Simulation summary

1. Cs2PtC2H [Imm2]: r2SCAN meta-GGA net spin moment 0.00 μB per atom
2. NiRh2 [P4/nmm]: r2SCAN meta-GGA net spin moment 0.46 μB per atom
3. TlCaCrCl6 [P-31c]: r2SCAN+U+rVV10 net spin moment 0.00 μB per atom
4. Pb2NiCl6 [P21/c]: r2SCAN+U+rVV10 net spin moment 0.00 μB per atom
5. In2GeO2 [P2/m]: r2SCAN meta-GGA net spin moment 0.00 μB per atom
6. Fe2SBr2 [Cm]: r2SCAN+rVV10 net spin moment 0.00 μB per atom
7. La2MnZnAs2S2 [P-4m2], +1% (100) biaxial strain, out-of-plane dimension fixed: HSE06 hybrid DFT net spin moment 0.00 μB per atom
8. Ca5Ge3O [I4/mcm]: r2SCAN meta-GGA net spin moment 0.00 μB per atom
9. CoPtCu3Al3 [P4mm], using the CoPtNi3Al3 cell parameters: MS2 net spin moment 0.08 μB per atom
10. Ba3Zn2NiO6 [C2]: LDA+U net spin moment 0.17 μB per atom
11. Mg2CoH5 [I4mm]: r2SCAN meta-GGA net spin moment 0.00 μB per atom
12. Hf2Ti2Nb3 [R-3m]: r2SCAN meta-GGA net spin moment 0.00 μB per atom
13. Nb5Cr4Fe [P4/mmm], (101) surface, 12.0 Å film: HSE06 hybrid DFT net spin moment 0.70 μB per atom
14. V2SiTe4 [P-1]: r2SCAN+rVV10 net spin moment 0.00 μB per atom
15. MnRuRhGe [F-43m]: DFT-LDA net spin moment 1.00 μB per atom
16. CeHg4Pb [P6/mmm]: r2SCAN meta-GGA net spin moment 0.20 μB per atom
17. Mn2Al [Cmcm]: r2SCAN meta-GGA net spin moment 0.14 μB per atom
18. CeSi [Pnma]: r2SCAN+D4 (remark: in its own antiferromagnetic order) net spin moment 0.00 μB per atom; vs experiment: saturation moment per atom = 0.875 μB (orthorhombic FeB-type, single crystal)
19. SrRuO3 [Cm]: r2SCAN meta-GGA net spin moment 0.00 μB per atom; vs experiment: SrRuO3 (Pnma): saturation moment per atom = 0.32 μB
20. NiFe2Se4 [C2/m], -2.25% biaxial strain parallel to (001): DFT-LDA net spin moment 0.46 μB per atom
21. ScCrTaO7 [P1]: r2SCAN+rVV10 net spin moment 0.00 μB per atom
22. SrCoPdO6 [P312]: DFT (PBEsol) net spin moment 0.33 μB per atom
23. Tl2AgUBr8 [P2/m]: r2SCAN+U net spin moment 0.00 μB per atom
24. Cs3As4P3 [R3]: r2SCAN+rVV10 net spin moment 0.00 μB per atom
25. In2CuCrS4 [Amm2]: HSEsol net spin moment 0.62 μB per atom
26. Ti11Rh4Pd9 [Cmmm]: r2SCAN meta-GGA net spin moment 0.00 μB per atom
27. Hf6Co5Rh [C2/m]: r2SCAN meta-GGA net spin moment 0.00 μB per atom
28. Ba3Cu2Ga4 [P-6m2]: r2SCAN meta-GGA net spin moment 0.03 μB per atom
29. Ba3HfTi2O9 [P-3m1]: r2SCAN meta-GGA net spin moment 0.00 μB per atom
30. Ti5TaCo6, (010)-oriented film, slab thickness ca. 12 Å, Miller indices {110} referred to the underlying cubic lattice: BLYP net spin moment 0.17 μB per atom
31. MnCoSi [I4mm]: AM05 net spin moment 0.73 μB per atom
32. CoMnS3(100) [P21/m], thickness t = 17.0 Å: r2SCAN meta-GGA net spin moment 0.80 μB per atom